Simulation summary

According to r2SCAN, Ni3In2Ga intermetallic [P6/mmm] has an electrical resistivity at 300 K of 7 μΩ·cm. At the PBE+D3(BJ) level, a sheet of Sn3S2Se4 [R3] (2 layers) shows an energy of cleavage of 0.4 J/m^2. According to r²SCAN+rVV10, Cs2BeTe2 [Ibam] has a crystal density of 4.50 g/cm3, an energy above the convex hull of competing phases of -37 meV atom⁻¹ and an atomization energy per atom of 3.09 eV atom⁻¹. At the HSE06 level, PbMg2F6 (lead magnesium fluoride) [C2/m] shows a theoretical VBM–CBM gap of 5.7 eV. At the HSE03 level, the ordered Hf0.5Zr0.5O2(1 1 0) surface [I41/a] (slab thickness = 5.4 Å) shows a theoretical Eg^dir of 4.074 eV. At the MACE-MPA-0 (machine-learned potential) level, a (11-20)-oriented surface of CoAg intermetallic [P-6m2] (slab thickness = 6.7 Å) shows a γ_surf of 0.9 J/m^2. At the r²SCAN+U level, Na2ZnBeF6 (sodium zinc beryllium fluoride) [Fm-3m] shows a bulk modulus B of 100 GPa. In experiments on unstrained Mg2Si (cubic, Fm-3m), the band gap is 0.77 eV. At the HSEsol level, cubic Mg2Si (uniaxially strained by +3% along [111]) shows a theoretical VBM–CBM gap of 0.4 eV. At the r2SCAN level, Dy5Pd2Pt intermetallic [Cmcm] shows a formation energy of -0.8 eV atom⁻¹. At the r2SCAN level, hexagonal Na3Sb (-2% biaxial strain parallel to (0001)) shows a conduction-band effective mass of 0.13 m0. According to PBEsol+DMFT at 600 K, paramagnetic, MnNb2S4 (manganese niobium sulfide) [Pc] (double counting: following, kelvin: 600) has a gap in the paramagnetic DMFT spectral function of 0.7 eV, a largest long-lived local moment of the paramagnet along a single axis from dynamical mean-field theory of 4.7 μB and a largest unscreened (instantaneous) local moment along one axis within DMFT of 4.71 μB. Measurements on SnS2 (CdI2 type (C6), P-3m1) find a smallest direct gap of 2.88 eV (direct transition, optical absorption). According to HSE06, 4H-SnS2 has a theoretical smallest valence-to-conduction band separation at the same k-point of 2.39 eV. According to HSE06, Lu2NaHF6 [C2] has a formation energy of -3.5 eV atom⁻¹. According to PBE+D3(BJ), a sheet of NiPS3 [C2/m] (2 layers) (remark: not the ground state) has an energy of cleavage of 0.4 J/m^2. In the lab, Mg2SiO4 (forsterite, Pnma) at ambient pressure shows a band gap of 8.4 eV (single crystal). According to revTPSS, Mg2SiO4 [Fd-3m] (under 5 GPa) has a theoretical Eg^dir of 5.259 eV. At the PBE level, ZrNb2C3 (zirconium niobium carbide) [P-3m1] (cell parameters taken from TaNb2C3) shows a theoretical VBM–CBM gap of 0.0 eV. At the r2SCAN level, UO5S [P21/m] (remark: without LO-TO splitting) shows a highest phonon wavenumber at q = 0 (without LO–TO splitting) of 989 cm⁻¹. According to PBEsol with the coupling to phonons, HfTiBe2 intermetallic [Fm-3m] has an electronic heat capacity coefficient γel of 2.48 mJ/(mol K²). At the SevenNet-l3i5+D3(BJ) (machine-learned potential) level, a sheet of Hf2TiS6 [C2/m] (1 layer) shows an energy of cleavage of 0.4 J/m^2. Measurements on SrMg2Sb2 (P-3m1) find a volume of 29.96 Å³/atom (diffraction). According to PBE, SrMg2Sb2 [P-3m1] has a cell volume per atom of 31 Å³ per atom. At the PBE+D3(BJ) level, Cd2ZnI6 [P-3m1] (remark: doubtful) shows a hole effective mass mh* harmonically averaged over directions of 1.976 m0. At the at 0 K, r²SCAN+rVV10 level, K3S3Cl [Ama2] shows a largest component of the clamped Pockels tensor of 3.11 pm/V, a largest n³r at constant strain of 17.1 pm/V and a constant-strain n³r normalised by the permittivity along the field for the most favourable direction of 2.44 pm/V. According to r2SCAN, AgMg3InS5 (silver magnesium indium sulfide) [C2/m] has a cell volume per atom of 19 Å³ per atom. According to r2SCAN, Ti2TaRe intermetallic [I4/mmm] has a crystal density of 11.93 g/cm3, an atomization energy per atom of 6.33 eV atom⁻¹ and a total density of states (TDOS) at EF of 1.32 per eV per atom. At the PBE level, GaIn2 [Fm-3m] (on the lattice of PtIn2) shows a density of states within about 0.2 eV of the Fermi energy of 0.453 states/eV per atom. At the r²SCAN+rVV10 level, InTeF7 [P-1] shows a crystal density of 4.45 g/cm3, an energy above the convex hull of competing phases of 84 meV atom⁻¹ and an atomization energy per atom of 3.70 eV atom⁻¹. When BP (F-43m) is measured, the electron mass is 0.67 m_e (zincblende, 300 K). According to PBEsol, zinc-blende BP has a conduction-band effective mass of 0.31 m0. At the rev-vdW-DF2 level, InBi intermetallic [P4/nmm] shows a crystal density of 8.84 g/cm3 and a total density of states (TDOS) at EF of 0.22 per eV per atom. At the PBEsol level, Ca3PBi [Pmm2] shows a cell volume per atom of 33 Å³ per atom. At the r2SCAN level, Rh2FeGa [I4/mmm] shows a crystal density of 10.25 g/cm3, an atomization energy per atom of 5.15 eV atom⁻¹ and a total density of states (TDOS) at EF of 0.49 per eV per atom. At the r2SCAN level, GaPb2SbO6 [Fm-3m] shows a crystal density of 9.36 g/cm3, an energy above the convex hull of competing phases of 87 meV atom⁻¹ and an atomization energy per atom of 4.34 eV atom⁻¹. At the r2SCAN level, CuAu-I Ga0.5Al0.5As ([001] axis strained by +1.6%, remaining dimensions unchanged) shows a conduction-band effective mass of 0.16 m0.